Simulation summary

## alpha-Sn (Fd-3m), at 0.5 GPa
r2SCAN results
volume: 35 Å³ per atom
experimental value: Sn (Fd-3m) at ambient pressure: volume 34.19 Å³/atom (diffraction)

## YLaGe4 (P6/mmm, #191), (2+2) SL
optB88-vdW results
computed band gap: 0.0 eV

## AgCdF4 (C2/m)
r2SCAN results
density: 6.12 g/cm³
energy above competing phases: 24 meV/atom
cohesive energy: 3.13 eV/atom

## Zn2HgS3 (P3m1, #156), (0001) biaxial strain, ε = +0.5%
r2SCAN results
computed smallest direct gap: 0.776 eV

## Ga4Mg3S9 (P-3m1, #164)
HSE06 results
computed least direct gap: 2.27 eV

## Bi3SbTe6 (Cm, #8)
PBE+D3(BJ) results
lattice constant a: 20.29 Å
lattice constant b: 4.357 Å
lattice constant c: 7.553 Å
density: 7.590 g/cm³
mean distance to the nearest neighbour: 3.068 Å
β of the conventional cell: 97.09 °

## MgNa2SiS4 (Pmn21, #31)
PBEsol results
volume: 24 Å³ per atom

## BiMnO5As (C2/c, #15)
r²SCAN+U results
spin polarisation of a current along its best direction: 0.0 %
largest altermagnetic splitting: 0.00 eV
mean altermagnetic splitting: 0.000 eV
lead of the best altermagnetic order over the best other: -3.5 meV per magnetic atom

## SnHfS2Se2, freestanding sheet, biaxial in-plane strain ε = +3%
PBE results
computed band gap: 0.2 eV

## ZnLiN (F-43m, #216), at p = 5 GPa
r2SCAN results
volume: 9 Å³ per atom
experimental value: ZnLiN (F-43m) at ambient pressure: volume 9.67 Å³/atom (diffraction)

## defect chalcopyrite CdGa2S4 (I-4)
LDA results
volume: 21 Å³ per atom
experimental value: volume 22.37 Å³/atom (diffraction)

## Sn3PbO4 (Pmm2, #25), freestanding sheet, 2-layer
revPBE+D3(BJ) results
cleavage energy: 0.8 J/m²

## Tl3RbTe4 (C2, #5)
HSE06 results
computed least direct gap: 0.46 eV

## AlMg2KS4 (I-42m, #121)
r2SCAN results
density: 2.18 g/cm³
cohesive energy: 3.96 eV/atom

## TaCuNa2Se4 (P-42m, #111)
r2SCAN results
volume: 36 Å³ per atom

## rock-salt ZrAs, at: L
PBEsol, harmonic results
lowest optical phonon at Γ (negative if imaginary) by PBEsol: 241 cm⁻¹
highest phonon at Γ without the LO shift by PBEsol: 241 cm⁻¹
lowest phonon among the waves that double the cell (negative if imaginary) by PBEsol: 68 cm⁻¹
most imaginary phonon (negative, or 0 if there is none) by PBEsol: 0 cm⁻¹
top of the phonon spectrum by PBEsol: 248 cm⁻¹
mean phonon frequency by PBEsol: 163 cm⁻¹

## FeSi-type OsSi (P213, #198)
PBEsol results
lattice constant a: 4.749 Å
density: 13.54 g/cm³
mean distance to the nearest neighbour: 2.380 Å
experimental value: a = 4.729 Å, density 13.704 g/cm³ (X-ray)

## Cs2CuNbSe4 (Fddd), (100) surface, 7.1 Å film
PBEsol results
mean distance to the nearest neighbour: 2.651 Å
distance between the film's outermost nuclei: 6.101 Å
shortest distance between two atoms: 2.274 Å

## cubic K2SiF6 (Fm-3m)
optB86b-vdW results
computed smallest direct gap: 7.630 eV
experimental value: optical gap 9.6 eV (powder, 7.3 K, exciton peak in synchrotron VUV luminescence excitation spectrum)

## AgMnCu2F7 (C2/m)
r2SCAN results
largest spin moment on one atom: 4.330 μB

## KVMoF6 (Ima2)
r²SCAN+U results
remark: the magnetic order is undecided
net magnetic moment: 0.3 μB per atom

## CuBiO2 (R-3m, #166)
r2SCAN results
density: 7.35 g/cm³
energy above competing phases: 141 meV/atom
cohesive energy: 3.84 eV/atom

## TiK2O3 (Pna21, #33)
r²SCAN+rVV10 results
volume: 18 Å³ per atom

## Al2ScN3 (I-4m2, #119), -1.5% axial strain along [110] at fixed cross-section
PBEsol results
mean distance to the nearest neighbour: 1.932 Å
shortest distance from Al to its first shell of neighbours: 1.907 Å
longest distance from Al to its first shell of neighbours: 1.910 Å

## AlScLi2 (I4/mmm, #139)
r2SCAN results
largest atomic moment: 0.20 μB
magnetisation: 0.07 T
size of the spin polarisation at Fermi level: 21 %
lead of parallel spins over the best other order: 6 meV per magnetic atom

## TaLi3S4 (P21/m, #11), ISPIN = 1
r2SCAN results
density: 3.57 g/cm³
cohesive energy: 4.35 eV/atom

## SnN3 (R-3m)
PET-OMAD-S (machine-learned potential) results
elastic constant C44: 38.66 GPa
Poisson's ratio (Hill average): 0.325
longitudinal speed of sound in a polycrystal: 4.928 km/s
transverse speed of sound in a polycrystal: 2.511 km/s
elastic Debye temperature: 379.9 K

## Ca2CrO4Cl (Pbcm), double counting: following, kelvin: 600
PBEsol+DMFT at 600 K, paramagnetic results
gap of the paramagnet by DMFT: 0.0 eV
mass enhancement by DMFT: 2.5
electronic heat capacity coefficient γ by DMFT, per formula unit: 86.1 mJ/(mol K²)
paramagnet's largest lasting local moment along one axis by DMFT: 1.0 μB
largest instantaneous local moment along one axis by DMFT: 1.81 μB

## ordered Sn0.5Si0.5O2 (Pmn21, #31), (100) surface plane, 8.9 Å slab
PBE+D3 results
surface ionization energy: 6.4 eV

## Ni8LuSrB2 (P6/mmm, #191)
r2SCAN results
shear modulus: 71 GPa
Young's modulus: 185 GPa

## HfMoCO (P3m1)
PBEsol results
elastic Debye temperature: 500.2 K

## NbScCa2O6 (P21/c, #14)
HSE06 results
computed band gap: 4.9 eV